Calculated properties

r²SCAN+rVV10 with HSE06 band edges predicts that the tetragonal AgIn5Se8(001)/zinc-blende ZnTe(100) heterojunction has a VBO (film − the substrate) of -1.42 eV and a CBO (film − the substrate) of -2.27 eV.
r²SCAN+rVV10 gives Rb2(O2)2Cl [P42/mnm] an average volume per atom of 23 A^3/atom.
r2SCAN gives CaMg3In2 [C2/m] (remark: metallic, and in good metals electrons carry most of the heat) a K/μ of 1.80, a longitudinal sound velocity of 4.24 km s⁻¹, a transverse wave speed c_T of 2.40 km s⁻¹, an average sound speed v_avg of 2.67 km s⁻¹, a T_D of 271 K and a theoretical minimum κ_L of 0.59 W/mK.
r²SCAN+U predicts that Cs4CaMn3F12 [Im-3m] has a net magnetization of 0.0 μB/atom.
r2SCAN gives Y2MnPt3Ga4 [P-4m2] a resistivity–mean free path product along the worst axis of 44.4 ×10⁻¹⁶ Ω m².
r2SCAN gives the (110) facet of NbWB2 [I41md] a surface energy γ of 3.0 J m⁻².
r2SCAN gives Na2MgPuS4 [P2/m] a ΔE to next VB (same spin) of 0.17 eV.
r2SCAN predicts that TiTaCr [Imma] has a L* of 82, a colour parameter a* of 0.00, a color parameter b* of 4 and a CIELAB chroma of 4.
r²SCAN+rVV10 predicts that boron monophosphide [P63/mmc] (-1.5% biaxial strain in the (0001) plane) has a length of lattice vector a of 3.151 Å, a c-axis length of 7.899 Å, a ρ_calc of 2.043 g/cm^3, a mean nearest-neighbour distance of 1.819 Å, a shortest P nearest-neighbour distance of 1.819 Å and a distance from phosphorus to the furthest atom in its first coordination sphere of 1.819 Å. Measurements on unstrained BP (sphalerite, F-43m) find a density of 2.97 g/cm³ (theoretical (X-ray) density).
r2SCAN predicts that Ba2Ru2AsPF2 [Imma] has a theoretical bandgap of 0.0 eV.
r²SCAN+U predicts that NpO(PO4) [Pnma] has an energy above hull (E_hull) of 48 meV atom⁻¹ and a ρ_calc of 5.57 g/cm^3.
r²SCAN+rVV10 gives RbCeSeS [R3m] a m_n* parallel to the (001) plane of 11 mₑ and an electron effective mass along [001] of 15 mₑ.
PBEsol gives Mg2SnGeAs4 [I-4] a lowest optical phonon frequency at Γ (imaginary shown as negative) of 59.38 1/cm.
r2SCAN predicts that Sr2MnZrS5 [Cmc21] (at 600 K) has a wavenumber below which vibrational modes carry 50% of the heat current of 42 1/cm and a wavenumber below which vibrational modes carry 90% of the heat current of 151 1/cm.
r2SCAN predicts that NaEuPd4 [F-43m] has an average volume per atom of 19 A^3/atom.
r²SCAN+rVV10 predicts that C12H8ClNO5S [P-1] has a modulus of the sulfur nuclear quadrupole coupling e²Qq/h of 13.4 MHz, a highest ν_NQR(S) of 6.71 MHz, a V_zz at the Cl nucleus of 35.7 ×10²¹ V/m², an EFG asymmetry parameter η at the Cl site of 0.14, a modulus of the chlorine nuclear quadrupole coupling e²Qq/h of 70.6 MHz and a highest ν_NQR(Cl) of 35.4 MHz.
r2SCAN gives the (001) facet of Sc3Cu4Ge4 [Immm] (terminated by a half-occupied layer of Sc over 2 Cu and, on the other side, terminated by a half-occupied layer of Sc over ScGe2) a mean E_surf of 1.58 J m⁻² and a mean surface stress (f_xx + f_yy)/2 (tension positive) of 0.8 N/m.
DD-RSH-CAM predicts that Ca2CdZnTe4 [I-4] has a theoretical E_g (direct) of 3.242 eV.
r2SCAN predicts that BaNiO3 [Pm-3m] has an average volume per atom of 12 A^3/atom. Experimentally, BaNiO3 (P63mc) has a volume of 13.20 Å³/atom (diffraction).
r2SCAN predicts that the (111) facet of B2 ScRu [Pm-3m] (terminated by Ru over Sc and, on the other side, terminated by Sc over Ru) has a mean E_surf of 2.29 J m⁻² and a mean surface stress (f_xx + f_yy)/2 (tension positive) of 1.7 N/m.
r2SCAN gives YTiAl4 [F-43m] a DOS at E_F of 0.34 per eV per atom.
r2SCAN gives Ba8AgGa2 [C2/m] a d ln M/d ln V of 1.30 and a bulk modulus B of 13.5 GPa.
r2SCAN gives the S-Sn pair (S_Ge–Sn_Ge) in diamond-cubic germanium [Fd-3m] a lowest energy found at a separation of 4.01 Å relative to the nearest-neighbor pair (charge state +2) of 0.30 eV, a lowest energy found at a separation of 4.71 Å relative to the nearest-neighbor pair (charge state +2) of 0.33 eV and a lowest energy found at a separation of 5.68 Å relative to the nearest-neighbor pair (charge state +2) of 0.32 eV.
r2SCAN predicts that SrBiRhO6 [P-31c] has a DOS at the Fermi level (SOC included) of 0.28 per eV per atom.
HSE06 predicts that C14H15ClN2O [P-1] has a theoretical bandgap of 2.9 eV.
HSE06 gives a C interstitial defect in a-Al2SiO5 (mean over sites) (remark: this method failed its lab check; a learned potential made the glass; HSE06 spreads holes too much in silica) a (+1/+2) thermodynamic transition level above the valence band edge of 3.20 eV, a (+1/+2) thermodynamic transition level below the conduction band edge of 2.53 eV, a (0/+1) thermodynamic transition level above the valence band edge of 2.51 eV, a (0/+1) thermodynamic transition level below the conduction band edge of 3.23 eV, a (−1/0) thermodynamic transition level above the valence band edge of 3.93 eV and a (−1/0) thermodynamic transition level below the conduction band edge of 1.81 eV.
r2SCAN predicts that ScHfS3 [P21/m] (remark: metallic, and in good metals electrons carry most of the heat) has a K/μ of 1.77, a longitudinal sound velocity of 4.75 km s⁻¹, a transverse wave speed c_T of 2.70 km s⁻¹, an average sound speed v_avg of 3.00 km s⁻¹, a T_D of 324 K and a theoretical minimum κ_L of 0.74 W/mK.
PBEsol+DMFT predicts that L10 VPt (+3% biaxial strain in the (100) plane) has a largest persistent d-electron local moment in the paramagnet of 0.442 μB, a largest instantaneous d-shell moment m_inst of 1.984 μB and a quasiparticle mass enhancement 1/Z of 1.459.
r2SCAN gives Mn2Rh9Cu [P4/mmm] a net magnetization of 0.0 μB/atom.
r2SCAN gives trilead tetraoxide [Pbam] (at 300 K) a median MFP of heat-carrying phonons of 6.9 nm, a v_median of heat-carrying phonons of 1.6 km s⁻¹ and a median lifetime of the phonons responsible for heat conduction of 4.4 ps.
r2SCAN predicts that CaMg5Se6 [C2/m] (at 300 K) has a lattice thermal conductivity κ_L of an individual 100 nm crystallite along the a axis of 2.6 W/mK, a b-axis κ_ph within one 100 nm crystallite of 2.4 W/mK and a κ_L along c in a single 100 nm grain of 2.6 W/mK.
r²SCAN+D3(BJ) gives ZrNbMo2S8 [P-6m2] an average volume per atom of 19 A^3/atom.